AgCu3I4 (Pmn21), (230) surface
functional: r²SCAN
surface energy: 0.1 J/m2

Dy<sub>2</sub>CuGe<sub>6</sub> (Amm2, no. 38), (011) facet, outermost layer Ge, subsurface Ge and Cu
functional: r²SCAN
work function: 4.5 eV

SnPbSb<sub>2</sub>O<sub>4</sub>ICl (Amm2, no. 38), periodic 1/1 multilayer
functional: r²SCAN
formation enthalpy: -1.3 eV atom⁻¹

hexagonal BTO (P6<sub>3</sub>/mmc, no. 194), native oxygen interstitial (O<sub>i</sub>)
functional: r²SCAN with HSE06 band edges
remark: further charges may be stable; The perfect crystal gains by a distortion that a defect or a carrier set off in another calculation, so it is probably unstable at 0 K, and these numbers are for the undistorted form
E(0/2−) - E<sub>VBM</sub>: 2.19 eV
E<sub>CBM</sub> - E(0/2−): 1.12 eV

Zr<sub>2</sub>VMnGe<sub>2</sub> (P-4m2, no. 115)
functional: PBEsol
remark: doubtful
average volume per atom: 16 Å³ per atom

RhPtAl2 (Cmmm)
functional: r²SCAN
formation enthalpy: -1.1 eV atom⁻¹

amorphous Sb38Ge5Se57
functional: r²SCAN+rVV10
remark: a learned potential made the glass
ρ: 5.120 g cm⁻³
Young's modulus (Y): 19.5 GPa
CN_avg: 2.56
average bond distance: 2.622 angstrom
E<sub>form</sub>: -0.170 eV atom⁻¹

Ti<sub>2</sub>Co<sub>2</sub>PdAl<sub>5</sub> (P4/mbm, no. 127)
functional: r²SCAN
shear modulus: 59.0 GPa
Young's modulus (Y): 156 GPa
negative ratio of transverse to axial strain: 0.33
mass density: 5.31 g cm⁻³
B: 149 GPa
universal anisotropy: 3.8

Y<sub>2</sub>ReO<sub>5</sub> (P4/n, no. 85)
functional: r²SCAN
mass density: 7.27 g cm⁻³
signed distance to the hull of all other phases (positive above): 3 meV/atom
cohesive energy per atom: 6.83 eV atom⁻¹

V<sub>7</sub>Co (I4/mmm, no. 139)
functional: r²SCAN
formation enthalpy: -0.1 eV atom⁻¹

Ag2HgGeTeS3 (Cm)
functional: r²SCAN + SOC
hole-band spin splitting: 15 meV
CB spin splitting: 24 meV
conduction-band spin-splitting coefficient α: 1.0 eV Å

amorphous HfO2 on In2AsP
functional: dielectric-dependent PBE0
remark: a learned potential made the glass; this method failed its lab check
computed energy gap of the insulator: 6.233 eV

Ba<sub>6</sub>AsP<sub>3</sub> (R3, no. 146)
functional: r²SCAN+rVV10
mean Ba on-site force constant: 60 N/m
mean As on-site force constant: 61 N/m
mean P on-site force constant: 64 N/m

In2Mo2O7(SeO3)2·H2O (C2/c)
functional: r²SCAN
E<sub>hull</sub>: 0.0 meV/atom
cohesive energy per atom: 4.54 eV atom⁻¹
mass density: 4.59 g cm⁻³

ZnPSeS<sub>2</sub> (C2/m, no. 12), at a temperature of 300 K
functional: r²SCAN+rVV10
lattice heat conductivity: 1.2 W m⁻¹ K⁻¹
lattice contribution to thermal conductivity in the isotopically pure limit: 1.2 W m⁻¹ K⁻¹
lattice thermal conductivity κ<sub>L</sub> for 100 nm grains: 0.91 W m⁻¹ K⁻¹
lattice contribution to the thermal diffusivity: 0.70 mm²/s
ρc_v: 1.73 MJ/(m³ K)
heat-capacity-weighted anharmonic linewidth (% of frequency): 6.6

monoclinic sodium antimony disulfide (C2/c, no. 15)
functional: r²SCAN
formation enthalpy: -0.8 eV atom⁻¹

NiFeTe3 (P-6c2)
functional: r²SCAN
average Bader volume of Ni: 12.0 Å^3
average Bader volume of Fe: 12.4 Å^3
average Bader volume of Te: 28.7 Å^3

TiSiC<sub>2</sub> (Pmm2, no. 25), at the lattice parameters of PbSiC<sub>2</sub>
functional: r²SCAN+rVV10
mean nearest-neighbor separation: 1.808 angstrom
avg. NN distance at the Ti site (4 neighbors): 2.392 angstrom

RuOF2 (Pca21)
functional: r²SCAN+rVV10
E<sub>hull</sub>: 51 meV/atom
cohesive energy per atom: 4.46 eV atom⁻¹
mass density: 5.73 g cm⁻³

Ti<sub>7</sub>Sn<sub>3</sub>O<sub>20</sub> (Cmmm, no. 65)
functional: r²SCAN
pressure derivative of the band gap: 10.7 meV/GPa
computed ∂E<sub>g</sub>/∂(ln V): -2.38 eV
computed change in the smallest direct energy gap per unit volumetric strain: -2.38 eV
B: 223 GPa

Fe<sub>7</sub>Co (R-3m, no. 166)
functional: PBEsol
room-temperature resistivity: 10 μΩ·cm

BaPrCuTe<sub>3</sub> (Cmcm, no. 63)
functional: r²SCAN+rVV10
average volume per atom: 33 Å³ per atom

Ca<sub>2</sub>CeWO<sub>6</sub> (R-3, no. 148)
functional: HSE06
size of the largest magnetic moment inside any cerium atomic sphere: 0.95 μ_B
size of the largest magnetic moment inside any tungsten atomic sphere: 0.42 μ_B

Ba<sub>4</sub>CaZn (P4/mmm, no. 123)
functional: r²SCAN
single-crystal elastic constant C11: 26.2 GPa
single-crystal elastic constant C12: 4.3 GPa
single-crystal elastic constant C13: 7.0 GPa
single-crystal elastic constant C33: 23.7 GPa
single-crystal elastic constant C44: 8.7 GPa
single-crystal elastic constant C66: 3.2 GPa

Fe2RuBr8 (C2/m)
functional: HSE06
computed smallest direct band-gap energy E<sub>g</sub>,dir: 1.51 eV

M'-YTaO4 (P2/c)
functional: r²SCAN
single-crystal elastic constant C44: 64.4 GPa
single-crystal elastic constant C55: 76.9 GPa
single-crystal elastic constant C66: 74.1 GPa
single-crystal elastic constant C15: 18.0 GPa
single-crystal elastic constant C25: -9.7 GPa
single-crystal elastic constant C35: 13.1 GPa

TiGe<sub>2</sub>O<sub>4</sub> (P4<sub>2</sub>/mbc, no. 135)
functional: r²SCAN
net spin moment: 0.0 μB per atom

Ni<sub>5</sub>Cu<sub>2</sub>Ga<sub>2</sub> (C2/m, no. 12)
functional: r²SCAN
principal component of the electric field gradient at the copper site: -1.45 ×10²¹ V/m²
EFG asymmetry (Cu): 0.56
Cu NQCC (absolute value): 7.70 MHz
highest ν<sub>NQR</sub>(Cu): 4.05 MHz
principal component of the electric field gradient at the gallium site: 3.97 ×10²¹ V/m²
EFG asymmetry (Ga): 0.40

La<sub>4</sub>Sc (R-3m, no. 166), 1.5 GPa
functional: PBEsol
min. optical phonon freq. at Γ (imag. as negative): 28.63 1/cm

BaSr<sub>3</sub>Ir (P2<sub>1</sub>, no. 4), (001) facet, outermost layer BaSr, subsurface Ir
functional: r²SCAN+rVV10
cleavage energy E<sub>cl</sub>: 43.0 meV/Å²
mean of the two principal surface stresses (tension positive): 0.2 N/m

Ca<sub>2</sub>GeN<sub>2</sub> (P4<sub>2</sub>/mbc, no. 135)
functional: r²SCAN
formation enthalpy: -1.0 eV atom⁻¹

GaAl2N3 (Imm2), on the lattice of ScAl2N3
functional: r²SCAN
min. optical phonon freq. at Γ (imag. as negative): 216.5 1/cm
direction-averaged optical dielectric constant: 4.830
mean long-wavelength refractive index: 2.198
experiment: GaAl2N3 (alloy, P63mc): refractive index = 2.211 (film, along c, prism coupling at 632.8 nm)